Computed values

GaAlN2 (space group Pmc21) | DFT-r2SCAN | volume at 300 K 10.98 Å³/atom | density at 300 K 4.71 g/cm³ | static bulk modulus 204 GPa | bulk modulus at 0 K 199 GPa | bulk modulus at 300 K 198 GPa | heat capacity at constant pressure at 300 K 65.6 J/(mol K)
Sr3Ga2Si3 (space group Cmcm) | DFT-r2SCAN | energy above hull 91 meV/atom | cohesive energy 3.59 eV/atom | states at Fermi level 0.44 per eV per atom | unenhanced Sommerfeld coefficient 8.40 mJ/(mol K²) | density 4.04 g/cm³
Sn3SiO5 (space group C2) | PET-MAD, harmonic, on a structure that the potential relaxed and DFT didn't | ratio of the lowest phonon gap's upper edge to its lower (1 if there is no gap) by a learned potential 1.08 | zero-point energy by a learned potential 63.6 meV per atom | vibrational entropy at 298 K by a learned potential 215.1 J/(mol K)
SrCaAgBi (space group F-43m) | PET-OMAD-S (machine-learned potential) | lowest optical phonon at the zone centre (negative if imaginary) 55.98 cm⁻¹ | mean linear thermal expansion coefficient at 300 K 20.54 10⁻⁶/K | mean Grüneisen parameter at 300 K 1.589 | heat capacity at constant pressure at 300 K 100.84 J/(mol K) | entropy at 298.15 K 198.40 J/(mol K)
BaPdP2 (space group Amm2) | r2SCAN+rVV10 | energy above hull 113 meV/atom | cohesive energy 4.32 eV/atom | states at Fermi level 0.50 per eV per atom | unenhanced Sommerfeld coefficient 4.76 mJ/(mol K²) | density 5.18 g/cm³
CaAg7Al5 (space group Imm2) | DFT-r2SCAN | energy above hull 1 meV/atom | cohesive energy 3.26 eV/atom | states at Fermi level 0.29 per eV per atom | unenhanced Sommerfeld coefficient 9.0 mJ/(mol K²) | density 6.74 g/cm³
TiNbSe3 (space group P6322), double counting: fixed, bands: pbesol, kelvin: 600 | PBEsol+DMFT at 600 K with a fixed double counting | magnetic ions' share of the states at the poorer edge of the gap by DMFT, taken as 0 if there is no gap or a wide band sets it 0.00 % | electronic heat capacity coefficient by DMFT 8.5 mJ/(mol K²)
HfMoTi2S8 (space group P3m1) | PBEsol+DMFT | electronic heat capacity coefficient γ 4.27 mJ/(mol K²)
Sc3AgGa2 (space group P4/mmm) | DFT-r2SCAN | energy above hull 46 meV/atom | cohesive energy 3.96 eV/atom | states at Fermi level 0.70 per eV per atom | unenhanced Sommerfeld coefficient 9.96 mJ/(mol K²) | density 5.54 g/cm³
V2PtSi2 (space group P4/mbm) | PBEsol+DMFT | electronic heat capacity coefficient γ 11.190 mJ/(mol K²)
Mg2Si (space group P-62m) | DFT-r2SCAN | energy above hull 96 meV/atom | cohesive energy 2.80 eV/atom | states at Fermi level 0.16 per eV per atom | unenhanced Sommerfeld coefficient 1.11 mJ/(mol K²) | density 2.18 g/cm³; vs experimental value: Mg2Si (cubic, Fm-3m): density 1.99 g/cm³ (298 K)
Na2ZnO2 (space group P21/c) | DFT-r2SCAN | vibrational entropy (50 K) 7.5 J/(mol K) | vibrational entropy (100 K) 31.5 J/(mol K) | vibrational entropy (200 K) 82.5 J/(mol K) | vibrational entropy (298 K) 122.5 J/(mol K) | vibrational entropy (600 K) 202.5 J/(mol K) | vibrational entropy (1000 K) 264.5 J/(mol K)
YIr2P2 (space group P4/nmm) | DFT-r2SCAN | energy above hull 54 meV/atom | cohesive energy 6.13 eV/atom | states at Fermi level 0.31 per eV per atom | unenhanced Sommerfeld coefficient 3.70 mJ/(mol K²) | density 11.08 g/cm³ | formation energy with spin-orbit coupling -1.083 eV/atom
Ce2CoIn8 (space group P4/mmm) | DFT-r2SCAN | energy above hull 0.0 meV/atom | cohesive energy 3.31 eV/atom | states at Fermi level 0.51 per eV per atom | unenhanced Sommerfeld coefficient 13.3 mJ/(mol K²) | density 7.87 g/cm³; vs experimental value: Sommerfeld coefficient 1000 mJ/(mol K²) (a lower bound, at 2 K, by relaxation calorimetry, on a single crystal)
GdYScSbO7 (space group Imma) | DFT-r2SCAN | vibrational entropy (50 K) 14 J/(mol K) | vibrational entropy (100 K) 54 J/(mol K) | vibrational entropy (200 K) 142 J/(mol K) | vibrational entropy (298 K) 219 J/(mol K) | vibrational entropy (600 K) 384 J/(mol K) | vibrational entropy (1000 K) 518 J/(mol K)
amorphous B45N40H15 at 2.411 g/cm³ | r2SCAN+rVV10 (remark: a learned potential made the glass) | vibrational entropy at 300 K 0.728 k_B per atom | zero-point energy 168 meV/atom
CaHAsO4·2H2O (space group Cc) | r2SCAN+rVV10 | isochoric heat capacity (50 K) 31 J/(mol K) | isochoric heat capacity (100 K) 81 J/(mol K) | isochoric heat capacity (200 K) 143 J/(mol K) | isochoric heat capacity (298 K) 182 J/(mol K) | isochoric heat capacity (600 K) 240 J/(mol K) | isochoric heat capacity (1000 K) 272 J/(mol K)
Hf3CoTe (space group P21/m) | DFT-r2SCAN | energy above hull 110 meV/atom | cohesive energy 5.62 eV/atom | states at Fermi level 0.77 per eV per atom | unenhanced Sommerfeld coefficient 9.05 mJ/(mol K²) | density 11.87 g/cm³ | formation energy with spin-orbit coupling -0.403 eV/atom
IrCo4 (space group C2/m) | PBEsol+DMFT | electronic heat capacity coefficient γ 50.75 mJ/(mol K²)
Heusler NbCo2Al | PBEsol+DMFT | electronic heat capacity coefficient γ 27.020 mJ/(mol K²)
Ti3CrC2As2 (space group P3m1) | DFT-r2SCAN | energy above hull 66 meV/atom | cohesive energy 5.61 eV/atom | states at Fermi level 0.42 per eV per atom | unenhanced Sommerfeld coefficient 7.92 mJ/(mol K²) | density 5.94 g/cm³
VFeRh14 (space group P4/mmm) | DFT-r2SCAN | energy above hull 18 meV/atom | cohesive energy 5.47 eV/atom | states at Fermi level 1.09 per eV per atom | unenhanced Sommerfeld coefficient 41.1 mJ/(mol K²) | density 11.82 g/cm³
YFeI (space group C2/m) | PBEsol+DMFT | electronic heat capacity coefficient γ 13.680 mJ/(mol K²)
Ni2TeSe (space group R3m) | DFT-r2SCAN | energy above hull 99 meV/atom | cohesive energy 3.70 eV/atom | states at Fermi level 0.62 per eV per atom | unenhanced Sommerfeld coefficient 5.84 mJ/(mol K²) | density 6.67 g/cm³ | formation energy with spin-orbit coupling -0.170 eV/atom